Computed values

optPBE-vdW run on CaLaAuCu (P3m1, no. 156) finished: electronic density of states near the Fermi level (within about 0.2 eV) = 0.948 states/eV per atom, ⟨vF⟩ = 2.651 10⁵ m/s
LDA run on Rh3Au (Pm-3m, no. 221) finished: magnetic moment per atom = 0.00 μ_B/atom
r2SCAN run on ordered Ba0.5Sr0.5CuSi (P-3m1, no. 164), (11-20) face, 8.2 Å film finished: average nearest-neighbor distance = 2.602 Å, slab thickness between the outermost nuclei = 6.680 Å, shortest interatomic distance d_min = 2.281 Å
r2SCAN+rVV10 run on Rb3Ho3ThTe8 (R-3m, no. 166) finished: effective mass of conduction electrons within the a–b plane = 0.64 m₀, me* along c = 0.90 m₀
r2SCAN+rVV10 run on C7H8N2O4S (P-1, no. 2) finished: effective mass of holes at an angle of 12° to [101] = 6.0 m₀, effective mass of holes at 18° to the a-axis = 14 m₀
PBEsol run on Sr2CdO2I2 (C2/m, no. 12), on the lattice of Sr2ZnO2I2 finished: Hill-averaged shear modulus GH = 18.36 GPa, isotropic Young's modulus in the Voigt–Reuss–Hill (VRH) scheme = 48.41 GPa, Hill-averaged Poisson ratio = 0.318, speed of sound (longitudinal, polycrystalline) = 3.487 km/s, transverse elastic wave velocity in the polycrystal = 1.801 km/s
r2SCAN run on Li2Ca4Si4O13 (P-1, no. 2) finished: Pugh's ductility index (B/G) = 1.72, speed of longitudinal sound waves = 7.24 km/s, transverse elastic wave velocity vt = 4.15 km/s, average sound velocity = 4.61 km/s, Debye temperature θD = 594 K, minimum lattice thermal conductivity = 1.6 W m-1 K-1
r2SCAN+U run on Mg6Ni3Mn2O12 (C2) finished: magnetic moment per atom = 0.26 μ_B/atom
r2SCAN run on Rb2NiIO6 (C2/m, no. 12) finished: mh* (∥ a) = 28 m₀, hole effective mass along the b axis = 49 m₀
r2SCAN run on CoPt (Cm, no. 8) finished: magnetic moment per atom = 1.21 μ_B/atom [expt.: CoPt (P4/mmm): saturation moment per atom = 1.2 μB (magnetization)]
PBEsol run on MoCr2 (Fd-3m, no. 227), Co_{Cr} defect, 1 in 16 finished: electronic density of states near the Fermi level (within about 0.4 eV) = 1.338 states/eV per atom
r2SCAN run on ordered K1.5Na0.5AgH3 (P-3m1, no. 164) finished: principal EFG component Vzz at the Na site = -0.32 ×10²¹ V/m², Na quadrupolar asymmetry parameter ηQ = 0.00, magnitude of the Na quadrupole coupling constant = 0.812 MHz, highest nuclear quadrupole resonance frequency of sodium = 0.406 MHz, principal EFG component Vzz at the Ag site = 37.0 ×10²¹ V/m², Ag quadrupolar asymmetry parameter ηQ = 0.00
r2SCAN run on CaZnOS (Pnma) finished: hole effective mass along the b axis = 0.29 m₀, mh* along c = 1.5 m₀, mh* (∥ a) = 2.9 m₀
TM run on Ag3SO4F (P-43m, no. 215) finished: ΔEf = -0.91 eV atom⁻¹
HSE06 run on defect chalcopyrite ZnGa2Se4, Al_{Zn} defect finished: (+/0) level relative to the valence band maximum = 2.49 eV, donor ionization energy (+/0) = 0.03 eV
r2SCAN run on Ca4Mg3H14 (P-62m, no. 189) finished: ρ_calc = 1.80 g/cm^3, signed distance to the hull of all other phases (positive above) = 1 meV per atom, cohesive energy of the solid = 2.70 eV atom⁻¹
PBEsol run on UPSe (P4/nmm) finished: magnetic moment per atom = 0.69 μ_B/atom [expt.: UPSe (I4/mmm): saturation moment per atom = 0.3433 μB (5 K, spontaneous moment from easy-axis magnetisation)]
r2SCAN run on Zr2RuPtSb2 (I-42d) finished: mean Bader effective charge QB of Zr = 1.66 e, mean Bader effective charge QB of Ru = -1.27 e, mean Bader effective charge QB of Pt = -1.61 e, mean Bader effective charge QB of Sb = -0.21 e
r2SCAN run on CaMnAl9 (P63/mmc, no. 194) finished: ΔEf = -0.13 eV atom⁻¹
r2SCAN run on TaNiRuPd (Pmmm, no. 47) finished: unscreened free-carrier plasma energy ħω_p = 4.11 eV, minimum Drude plasma frequency over polarization directions = 3.56 eV, lowest plasmon energy = 9.33 eV, solar absorptance of an opaque sample = 38 %, light transmittance τv of a 10 nm layer = 9 %, hyperbolic window width = 0.00 eV
r2SCAN+rVV10 run on W2TiMoTe8 (P3m1, no. 156), -0.8% uniaxial strain along [1-100] finished: unit-cell edge length a = 3.572 Å, lattice parameter c = 28.33 Å, ρ_calc = 8.088 g/cm^3, average nearest-neighbor distance = 2.733 Å, shortest Mo–neighbor distance in the first coordination shell = 2.725 Å, longest Mo–neighbour distance in the first coordination sphere = 2.734 Å
r2SCAN + SOC run on Bi4GeTe6S (P-3m1, no. 164) (remark: The undoped crystal's own electrons and holes change the coefficient by 10 μV/K or more up to 10¹⁹ per cm³ at 300 K, up to 10²⁰ at 600 K and up to 10²⁰ at 900 K, and the second set's often at heavier doping and lower temperature too. Those values, of which some even have their sign reversed, hang on the gap, and on giving electrons and holes the same relaxation time. r2SCAN can close a real gap. HSE06 gives these bands a gap of 0.06 eV) finished: undoped conductivity σ divided by scattering time τ at 300 K = 0.51 ×10¹⁸ per Ω m s, undoped conductivity σ divided by scattering time τ at 600 K = 1.7 ×10¹⁸ per Ω m s, undoped conductivity σ divided by scattering time τ at 900 K = 3.4 ×10¹⁸ per Ω m s
r2SCAN run on CaCuO2 (P4/mmm, no. 123), -1.6% biaxial strain in the (110) plane finished: average volume per atom = 11.3 A^3/atom
r2SCAN and HSE06 run on SrFe2OS2 (Pmmn, no. 59) finished: clamped-ion dielectric permittivity ε(∞) = 6.58, lattice contribution to the static dielectric constant = 5.93, optical refractive index = 2.57, optical anisotropy Δn = 0.749, normal-incidence reflectance below the band gap = 0.193, electronic contribution to the polarizability = 17.4 Å³ per formula unit
r2SCAN+rVV10 run on Sr2Bi4Sb (Fmmm, no. 69) finished: magnitude of the Sb quadrupole coupling constant = 326 MHz, highest nuclear quadrupole resonance frequency of antimony = 97.7 MHz
r2SCAN + SOC run on CsNaThF6 (P-3, no. 147) finished: valence-band spin-splitting energy = 0.00 meV, valence-band spin-splitting constant = 0.00 eV Å, spin splitting ΔCB = 0.00 meV, conduction-band spin-splitting coefficient α = 0.00 eV Å
r2SCAN+SOC run on Pb2CdSnSe4 (R-3m) finished: ΔEf = -0.54 eV atom⁻¹
PBEsol run on AgCuIn2Se4 (I-4), at 4 GPa finished: lowest zone-centre optic mode frequency (negative when imaginary) = 26.01 cm-1
r2SCAN run on Cr2MnB2 (P4/mbm, no. 127) finished: magnitude of the Mn quadrupole coupling constant = 8.52 MHz, highest nuclear quadrupole resonance frequency of manganese = 2.36 MHz, principal EFG component Vzz at the B site = -0.07 ×10²¹ V/m², B quadrupolar asymmetry parameter ηQ = 0.06, magnitude of the B quadrupole coupling constant = 0.071 MHz, highest nuclear quadrupole resonance frequency of boron = 0.035 MHz
r2SCAN+U run on CoMn2TiO6 (R3, no. 146), at 600 K finished: phonon thermal conductivity along the a axis = 4.4 W m-1 K-1, κ_lat (b axis) = 4.4 W m-1 K-1, lattice thermal conductivity κl in the c direction = 3.3 W m-1 K-1
r2SCAN run on beta-YSF finished: electron DOS effective mass = 1.7 m₀, conduction band effective density of states Nc at 300 K = 5.7e+19 per cm³, energy distance from the lowest conduction band to the next = 0.07 eV, hole mass = 0.95 m₀, hole density-of-states effective mass = 1.6 m₀, 300 K effective density of valence-band states NV = 5.2e+19 per cm³
r2SCAN+rVV10 run on alpha-Rb2Te (Pnma) finished: ΔEf = -1.20 eV atom⁻¹